{"compound": "A15-type GeV3", "system": "ε_[110] = +0.5%, uniaxial", "method": "PBEsol+DMFT", "electronic heat capacity coefficient γ [mJ/(mol K²)]": 23.684, "lab value": "GeV3 (Pm-3n): Sommerfeld coefficient = 32.32 mJ/(mol K²) (by relaxation calorimetry, on a polycrystal)"}
{"compound": "Ca3Ru2Zn9", "space_group": "Immm", "method": "r²SCAN", "energy above hull [meV/atom]": 28, "cohesive energy [eV/atom]": 2.52, "states at Fermi level [per eV per atom]": 0.41, "unenhanced Sommerfeld coefficient [mJ/(mol K²)]": 13.4, "density [g/cm³]": 6.04}
{"compound": "Ba4CuZn", "space_group": "P4/mmm", "method": "r²SCAN+rVV10", "energy above hull [meV/atom]": 34, "cohesive energy [eV/atom]": 2.50, "states at Fermi level [per eV per atom]": 0.99, "unenhanced Sommerfeld coefficient [mJ/(mol K²)]": 13.98, "density [g/cm³]": 4.58}
{"compound": "D019 Co3Pt", "space_group": "P63/mmc", "system": "(0001) surface, 6.1 Å film", "method": "PBEsol+DMFT", "electronic heat capacity coefficient γ [mJ/(mol K²)]": 116.56}
{"compound": "CuMg2Pt", "space_group": "Pmmm", "method": "r²SCAN", "energy above hull [meV/atom]": 75, "cohesive energy [eV/atom]": 3.73, "states at Fermi level [per eV per atom]": 0.28, "unenhanced Sommerfeld coefficient [mJ/(mol K²)]": 2.68, "density [g/cm³]": 8.29, "formation energy with spin-orbit coupling [eV/atom]": -0.463}
{"compound": "AuPt3Th4", "space_group": "Imm2", "method": "r²SCAN", "energy above hull [meV/atom]": 0.0, "cohesive energy [eV/atom]": 6.68, "states at Fermi level [per eV per atom]": 0.64, "unenhanced Sommerfeld coefficient [mJ/(mol K²)]": 12.16, "density [g/cm³]": 14.1, "formation energy with spin-orbit coupling [eV/atom]": -1.166}
{"compound": "CdP2", "space_group": "Pna2_1", "method": "PET-OMAD-S (machine-learned potential)", "lowest optical phonon at the zone centre (negative if imaginary) [cm⁻¹]": 55.42, "mean linear thermal expansion coefficient at 300 K [10⁻⁶/K]": 6.941, "mean Grüneisen parameter at 300 K": 0.804, "heat capacity at constant pressure at 300 K [J/(mol K)]": 66.18, "entropy at 298.15 K [J/(mol K)]": 89.16, "lab value": "CdP2 (P43212): heat capacity = 68.19 J/(mol K) (300 K)"}
{"compound": "Hf3N4Sc2", "space_group": "P-3m1", "method": "r²SCAN", "isochoric heat capacity (50 K) [J/(mol K)]": 27.0, "isochoric heat capacity (100 K) [J/(mol K)]": 74.7, "isochoric heat capacity (200 K) [J/(mol K)]": 143.1, "isochoric heat capacity (298 K) [J/(mol K)]": 178.2, "isochoric heat capacity (600 K) [J/(mol K)]": 210.6, "isochoric heat capacity (1000 K) [J/(mol K)]": 219.6}
{"compound": "rock-salt BaSe", "space_group": "Fm-3m", "method": "r²SCAN+rVV10", "isochoric heat capacity (50 K) [J/(mol K)]": 27.0, "isochoric heat capacity (100 K) [J/(mol K)]": 42.0, "isochoric heat capacity (200 K) [J/(mol K)]": 47.6, "isochoric heat capacity (298 K) [J/(mol K)]": 48.8, "isochoric heat capacity (600 K) [J/(mol K)]": 49.6, "isochoric heat capacity (1000 K) [J/(mol K)]": 49.8}
{"compound": "RhGa4Al", "space_group": "I4/mcm", "method": "r²SCAN", "energy above hull [meV/atom]": 27, "cohesive energy [eV/atom]": 3.76, "states at Fermi level [per eV per atom]": 0.42, "unenhanced Sommerfeld coefficient [mJ/(mol K²)]": 6.00, "density [g/cm³]": 6.87}
{"compound": "Ag2FeLa5(010) surface", "space_group": "Pbam", "system": "6.1 Å slab", "method": "PBEsol+DMFT", "electronic heat capacity coefficient γ [mJ/(mol K²)]": 34.560}
{"compound": "Al2NiPt9", "space_group": "P4/mmm", "method": "r²SCAN", "energy above hull [meV/atom]": 33, "cohesive energy [eV/atom]": 5.74, "states at Fermi level [per eV per atom]": 0.90, "unenhanced Sommerfeld coefficient [mJ/(mol K²)]": 25.4, "density [g/cm³]": 17.71, "formation energy with spin-orbit coupling [eV/atom]": -0.471}
{"compound": "InOTi3", "space_group": "Cmcm", "method": "PBEsol+DMFT", "electronic heat capacity coefficient γ [mJ/(mol K²)]": 9.715}
{"compound": "Ca4ScSe5", "space_group": "I4/mmm", "method": "r²SCAN+rVV10", "energy above hull [meV/atom]": 46, "cohesive energy [eV/atom]": 4.85, "states at Fermi level [per eV per atom]": 0.22, "unenhanced Sommerfeld coefficient [mJ/(mol K²)]": 5.1, "density [g/cm³]": 4.08}
{"compound": "Mn4As6S3", "space_group": "R3m", "method": "r²SCAN", "energy above hull [meV/atom]": 208, "cohesive energy [eV/atom]": 3.38, "states at Fermi level [per eV per atom]": 0.29, "unenhanced Sommerfeld coefficient [mJ/(mol K²)]": 8.8, "density [g/cm³]": 4.98}
{"compound": "Sr3Zn3Si", "space_group": "C2/m", "method": "r²SCAN", "energy above hull [meV/atom]": 58, "cohesive energy [eV/atom]": 2.36, "states at Fermi level [per eV per atom]": 0.63, "unenhanced Sommerfeld coefficient [mJ/(mol K²)]": 10.36, "density [g/cm³]": 4.26}
{"compound": "Pd5Ga2", "method": "r²SCAN", "volume change on forming from the elements [%]": -9.16, "heat of formation [kJ/mol]": -391.3, "energy above competing phases [kJ/mol]": 0.476, "Young's modulus [GPa]": 154, "bulk modulus [GPa]": 168, "shear modulus [GPa]": 57}
{"compound": "RuY10Zn3", "space_group": "P6_3/mmc", "method": "r²SCAN", "energy above hull [meV/atom]": 14, "cohesive energy [eV/atom]": 3.95, "states at Fermi level [per eV per atom]": 0.78, "unenhanced Sommerfeld coefficient [mJ/(mol K²)]": 25.9, "density [g/cm³]": 5.24}
{"compound": "Al5Cu4Mn", "space_group": "P4/mmm", "system": "biaxially strained by -1.5% in the (100) plane", "method": "PBEsol+DMFT", "electronic heat capacity coefficient γ [mJ/(mol K²)]": 29.01}
{"compound": "ZrCr3Al2C2", "space_group": "P3m1", "method": "PBEsol+DMFT", "electronic heat capacity coefficient γ [mJ/(mol K²)]": 15.688}
{"compound": "Sr3Ag4Zn4", "space_group": "Immm", "method": "r²SCAN", "energy above hull [meV/atom]": 34, "cohesive energy [eV/atom]": 2.31, "states at Fermi level [per eV per atom]": 0.50, "unenhanced Sommerfeld coefficient [mJ/(mol K²)]": 13.0, "density [g/cm³]": 6.00}
{"compound": "LaPd6Si4", "space_group": "P-6m2", "method": "r²SCAN", "energy above hull [meV/atom]": 19, "cohesive energy [eV/atom]": 5.08, "states at Fermi level [per eV per atom]": 0.40, "unenhanced Sommerfeld coefficient [mJ/(mol K²)]": 10.3, "density [g/cm³]": 8.52}
{"compound": "Li2N2Zr", "space_group": "P-3m1", "method": "r²SCAN", "isochoric heat capacity (50 K) [J/(mol K)]": 6.5, "isochoric heat capacity (100 K) [J/(mol K)]": 23.0, "isochoric heat capacity (200 K) [J/(mol K)]": 63.5, "isochoric heat capacity (298 K) [J/(mol K)]": 88.5, "isochoric heat capacity (600 K) [J/(mol K)]": 114.0, "isochoric heat capacity (1000 K) [J/(mol K)]": 120.5}
{"compound": "Zr3O3N2", "space_group": "Cm", "method": "r²SCAN", "vibrational entropy (50 K) [J/(mol K)]": 6.4, "vibrational entropy (100 K) [J/(mol K)]": 31.2, "vibrational entropy (200 K) [J/(mol K)]": 90.4, "vibrational entropy (298 K) [J/(mol K)]": 144.8, "vibrational entropy (600 K) [J/(mol K)]": 263.2, "vibrational entropy (1000 K) [J/(mol K)]": 360.0}
{"compound": "Sr2Ag3Al", "space_group": "Cm", "method": "r²SCAN", "energy above hull [meV/atom]": 25, "cohesive energy [eV/atom]": 2.90, "states at Fermi level [per eV per atom]": 0.61, "unenhanced Sommerfeld coefficient [mJ/(mol K²)]": 8.58, "density [g/cm³]": 5.74}
{"compound": "As2AuNi", "space_group": "P-3m1", "method": "r²SCAN", "energy above hull [meV/atom]": 129, "cohesive energy [eV/atom]": 3.54, "states at Fermi level [per eV per atom]": 0.38, "unenhanced Sommerfeld coefficient [mJ/(mol K²)]": 3.56, "density [g/cm³]": 9.89, "formation energy with spin-orbit coupling [eV/atom]": -0.081}
{"compound": "As2CaGa2", "space_group": "R-3m", "method": "r²SCAN", "lowest optical phonon at the zone centre (negative if imaginary) [cm⁻¹]": 75.09, "mean linear thermal expansion coefficient at 300 K [10⁻⁶/K]": 10.69, "thermal expansion coefficient across the c axis at 300 K [10⁻⁶/K]": 10.73, "thermal expansion coefficient along the c axis at 300 K [10⁻⁶/K]": 10.61, "mean Grüneisen parameter at 300 K": 1.169, "heat capacity at constant pressure at 300 K [J/(mol K)]": 119.20}
{"compound": "GaIr2LaSi", "space_group": "I4mm", "method": "r²SCAN", "energy above hull [meV/atom]": 8, "cohesive energy [eV/atom]": 6.14, "states at Fermi level [per eV per atom]": 0.45, "unenhanced Sommerfeld coefficient [mJ/(mol K²)]": 5.30, "density [g/cm³]": 11.3, "formation energy with spin-orbit coupling [eV/atom]": -0.990}
{"compound": "Cu3Ag4", "space_group": "I4/mmm", "method": "r²SCAN", "energy above hull [meV/atom]": 52, "cohesive energy [eV/atom]": 3.26, "states at Fermi level [per eV per atom]": 0.28, "unenhanced Sommerfeld coefficient [mJ/(mol K²)]": 4.62, "density [g/cm³]": 9.98}
{"compound": "Au4Ga2Zr3", "space_group": "C2/m", "method": "r²SCAN", "energy above hull [meV/atom]": 43, "cohesive energy [eV/atom]": 4.67, "states at Fermi level [per eV per atom]": 0.41, "unenhanced Sommerfeld coefficient [mJ/(mol K²)]": 8.73, "density [g/cm³]": 12.18, "formation energy with spin-orbit coupling [eV/atom]": -0.656}
{"compound": "GaAl3N4", "space_group": "Cm", "method": "r²SCAN", "volume at 300 K [Å³/atom]": 10.74, "density at 300 K [g/cm³]": 3.99, "static bulk modulus [GPa]": 207, "bulk modulus at 0 K [GPa]": 202, "bulk modulus at 300 K [GPa]": 201, "heat capacity at constant pressure at 300 K [J/(mol K)]": 125.6}
{"compound": "CrZn3Zr2", "space_group": "R-3m", "method": "PBEsol+DMFT", "electronic heat capacity coefficient γ [mJ/(mol K²)]": 25.068}